{"compound": "tetragonal RbCaIBr₂", "space_group": "P4mm, tetragonal", "method": "r2SCAN+rVV10 shifted to the HSE06 gap", "refractive index n (λ → ∞)": 1.74, "high-frequency dielectric constant": 3.03, "real refractive index (589 nm)": 1.78, "birefringence Δn at long wavelengths": 0.019, "birefringence Δn at 589 nm": 0.023, "Abbe number Vd": 29}
{"compound": "orthorhombic BaP₆N₁₂H₄", "space_group": "Fmm2, orthorhombic", "method": "r2SCAN shifted to the HSE06 gap", "refractive index n (λ → ∞)": 1.88, "high-frequency dielectric constant": 3.53, "real refractive index (589 nm)": 1.91, "birefringence Δn at long wavelengths": 0.010, "birefringence Δn at 589 nm": 0.013, "Abbe number Vd": 49}
{"compound": "monoclinic MgHg(SO₄)₂", "space_group": "C2/m, monoclinic", "method": "r2SCAN shifted to the HSE06 gap", "refractive index n (λ → ∞)": 1.67, "high-frequency dielectric constant": 2.78, "real refractive index (589 nm)": 1.68, "birefringence Δn at long wavelengths": 0.085, "birefringence Δn at 589 nm": 0.094, "Abbe number Vd": 53}
{"compound": "rhombohedral Sb₂Te₃", "method": "r2SCAN+rVV10 shifted to the HSE06 gap", "refractive index n (λ → ∞)": 6.20, "high-frequency dielectric constant": 38.4, "real refractive index (589 nm)": 5.54, "birefringence Δn at long wavelengths": 0.581, "birefringence Δn at 589 nm": 2.151, "direct absorption onset at α = 1 μm⁻¹ [eV]": 0.59, "measured": "refractive index 9 (trigonal), electronic permittivity 32.5 (along c)"}
{"compound": "triclinic C₉H₁₁ClN₂O", "space_group": "P1̄, triclinic", "method": "r2SCAN+rVV10 shifted to the HSE06 gap", "refractive index n (λ → ∞)": 1.78, "high-frequency dielectric constant": 3.18, "real refractive index (589 nm)": 1.84, "birefringence Δn at long wavelengths": 0.441, "birefringence Δn at 589 nm": 0.532, "Abbe number Vd": 17}
{"compound": "tetragonal Na₂BeTiS₄", "space_group": "I4̄, tetragonal", "method": "r2SCAN shifted to the HSE06 gap", "refractive index n (λ → ∞)": 2.19, "high-frequency dielectric constant": 4.79, "real refractive index (589 nm)": 2.33, "birefringence Δn at long wavelengths": 0.039, "birefringence Δn at 589 nm": 0.050, "Abbe number Vd": 10}
{"compound": "trigonal Tl₂NpBr₆", "space_group": "P3̄1m, trigonal", "method": "r2SCAN+rVV10 shifted to the HSE06 gap", "refractive index n (λ → ∞)": 1.95, "high-frequency dielectric constant": 3.79, "real refractive index (589 nm)": 2.02, "birefringence Δn at long wavelengths": 0.097, "birefringence Δn at 589 nm": 0.124, "direct absorption onset at α = 1 μm⁻¹ [eV]": 2.61}
{"compound": "tetragonal Fr₃Ca₂H₇", "space_group": "I4/mmm, tetragonal", "method": "r2SCAN shifted to the HSE06 gap", "refractive index n (λ → ∞)": 1.80, "high-frequency dielectric constant": 3.24, "real refractive index (589 nm)": 1.85, "birefringence Δn at long wavelengths": 0.002, "birefringence Δn at 589 nm": 0.004, "Abbe number Vd": 19}
{"compound": "tetragonal NaTlPdF₆", "space_group": "P4₂nm, tetragonal", "method": "r2SCAN shifted to the HSE06 gap", "refractive index n (λ → ∞)": 1.63, "high-frequency dielectric constant": 2.67, "real refractive index (589 nm)": 1.68, "birefringence Δn at long wavelengths": 0.031, "birefringence Δn at 589 nm": 0.025, "Abbe number Vd": 18}
{"compound": "LiCoBr3", "space_group": "Ama2", "method": "r2SCAN+U+rVV10 shifted to the HSE06 gap", "refractive index n (λ → ∞)": 1.79, "high-frequency dielectric constant": 3.22, "real refractive index (589 nm)": 1.83, "birefringence Δn at long wavelengths": 0.048, "birefringence Δn at 589 nm": 0.056, "Abbe number Vd": 27}
{"compound": "monoclinic C₂₈H₁₈Br₄CuF₂N₂O₂", "space_group": "C2, monoclinic", "method": "r2SCAN+rVV10 shifted to the HSE06 gap", "refractive index n (λ → ∞)": 1.83, "high-frequency dielectric constant": 3.36, "real refractive index (589 nm)": 1.89, "birefringence Δn at long wavelengths": 0.302, "birefringence Δn at 589 nm": 0.353, "Abbe number Vd": 17}
{"compound": "triclinic W₂O₂(PO₄)(P₂O₇)", "space_group": "P1̄, triclinic", "method": "r2SCAN+U shifted to the HSE06 gap", "refractive index n (λ → ∞)": 1.83, "high-frequency dielectric constant": 3.34, "real refractive index (589 nm)": 1.93, "birefringence Δn at long wavelengths": 0.129, "birefringence Δn at 589 nm": 0.182, "direct absorption onset at α = 1 μm⁻¹ [eV]": 2.15}
{"compound": "rhombohedral ScHBr₂", "space_group": "R3m, rhombohedral", "method": "r2SCAN+rVV10 shifted to the HSE06 gap", "refractive index n (λ → ∞)": 2.25, "high-frequency dielectric constant": 5.08, "real refractive index (589 nm)": 2.36, "birefringence Δn at long wavelengths": 0.118, "birefringence Δn at 589 nm": 0.160, "Abbe number Vd": 16}
{"compound": "triclinic C₃₂H₂₆O₂", "space_group": "P1̄, triclinic", "method": "r2SCAN+rVV10 shifted to the HSE06 gap", "refractive index n (λ → ∞)": 2.01, "high-frequency dielectric constant": 4.04, "real refractive index (589 nm)": 2.56, "birefringence Δn at long wavelengths": 0.693, "birefringence Δn at 589 nm": 1.804, "direct absorption onset at α = 1 μm⁻¹ [eV]": 2.21}
{"compound": "triclinic PdVF₆", "space_group": "P1̄, triclinic", "method": "r2SCAN+U shifted to the HSE06 gap", "refractive index n (λ → ∞)": 1.80, "high-frequency dielectric constant": 3.23, "real refractive index (589 nm)": 1.87, "birefringence Δn at long wavelengths": 0.065, "birefringence Δn at 589 nm": 0.093, "Abbe number Vd": 12}
{"compound": "SrPb2Br6", "space_group": "R-3m", "method": "r2SCAN shifted to the HSE06 gap+SOC", "refractive index n (λ → ∞)": 2.08, "high-frequency dielectric constant": 4.35, "real refractive index (589 nm)": 2.20, "birefringence Δn at long wavelengths": 0.101, "birefringence Δn at 589 nm": 0.125, "Abbe number Vd": 12}